Phosphorus (P)
Atomic electron affinity: 0.75 eV

Gadolinium (Gd)
Atomic electron affinity: 0.21 eV

Helium (He)
Atomic electron affinity: no stable anion

Dysprosium (Dy)
Atomic electron affinity: 0.015 eV

Silicon (Si)
Atomic electron affinity: 1.39 eV

Cadmium (Cd)
Atomic electron affinity: no stable anion